DFT results

In<sub>4</sub>Sr<sub>3</sub>O<sub>9</sub> (#146), on the lattice of Sr3Lu4O9 by GGA-PBEsol → theoretical minimum direct energy gap 1.594 eV
h-boron nitride (#194) by r²SCAN → theoretical minimum direct energy gap 5.257 eV; vs experiment: BN (hexagonal layered, P63/mmc): smallest direct gap = 6.36 eV (film, 300 K, photocurrent excitation spectroscopy)